First-principles data

Within optB86b-vdW, Zr$_{2}$HIBr$_{5}$ [No. 38] is found to have a crystal density of 4.51 g/cc, a decomposition energy (negative if stable) of 49 meV/atom and an electronic density of states at the Fermi level N(E$_{F}$) of 0.12 per eV per atom.

Within r²SCAN, interstitial H (H$_{i}$) in LaNiAl$_{4}$ [No. 63] is found to have an E$_{b}$ of one added H atom of 0.03 eV, a change in cell volume induced by one extra hydrogen atom of 3.5 Å3 and a H-induced change in net cell magnetic moment (one atom added) of 0.00 Bohr magnetons.

HfTa$_{2}$Nb$_{2}$Si$_{5}$ [No. 160] was studied in SevenNet-0 (machine-learned potential) (remark: doubtful: it relaxed to a cell whose proportions differ from the given one's by over 8%), where its frequency of the lowest Γ-point optical mode (negative values denote imaginary frequencies) equals 75.57 cm⁻¹.

Within r²SCAN, Eu$_{2}$RhH$_{4}$ [No. 139] is found to have a net magnetic moment μ of 1.97 μ_B/atom.

Within r2SCAN+rVV10, TcOCl2·2H2O [I222] is found to have a crystal density of 2.96 g/cc, a decomposition energy (negative if stable) of 58 meV/atom, an atomisation energy per atom of 3.83 eV/atom and an electronic density of states at the Fermi level N(E$_{F}$) of 0.25 per eV per atom.

Ru$_{2}$ZnTe [No. 225] was studied in HSE06, where its theoretical electronic band gap equals 0.00 eV.

CsMgPo$_{3}$ [No. 63] was studied in r2SCAN+rVV10, where its transparency bandwidth above the lowest plasmon energy equals 0.22 eV, its width of the hyperbolic energy window equals 2.05 eV, its metric chroma (C*) equals 18, its CIE L* equals 83, its a* (redness/greenness) equals -5 and its b* (yellowness/blueness) equals 18.

Within PET-OMAD-S (machine-learned potential), zinc-blende BeS [F-43m] (+1.5% uniaxial strain along [111]) is found to have a strain energy per atom of 1.740 meV/atom and a uniaxial stress σ (positive in tension) of 2.663 GPa.

Within PBEsol+DMFT at 300 K, Lu$_{2}$Cr$_{2}$O$_{7}$ [No. 88] (double counting: following, kelvin: 300) is found to have a share of the density of states projected onto magnetic ions at the poorer gap edge in dynamical mean-field theory (0 if there is no gap or a wide band sets it) of 0.0 %.

KMoO$_{2}$N [No. 57] was studied in HSE06, where its theoretical electronic band gap equals 3.12 eV.

Within r²SCAN, Au$_{2}$InPb$_{2}$Bi [No. 115] is found to have an enthalpy of formation of -0.08 eV/atom.

ZrIBr [Pnma] was studied in r2SCAN+rVV10, where its enthalpy of formation equals -1.28 eV/atom.

Within r²SCAN, BiAuO$_{2}$ [No. 63] is found to have a net magnetic moment μ of 0.00 μ_B/atom.

inverse spinel Mn$_{2}$FeO$_{4}$ [No. 74] was studied in PBE, where its net magnetic moment μ equals 0.14 μ_B/atom. Experiment gives Mn2FeO4 (spinel) a saturation moment per atom of 0.221 μB.

tetragonal yttrium dicarbide [No. 139] (P = 3 GPa) was studied in PBEsol, where its atomic volume equals 13.1 A^3/atom. In the lab, YC2 (I4/mmm) at ambient pressure shows a volume of 13.95 Å³/atom (diffraction).

lithium sulfide [No. 225] (in the Li$_{2}$Se lattice) was studied in GW (G0W0@PBE), where its theoretical E$_{g}$ (direct) equals 5.370 eV.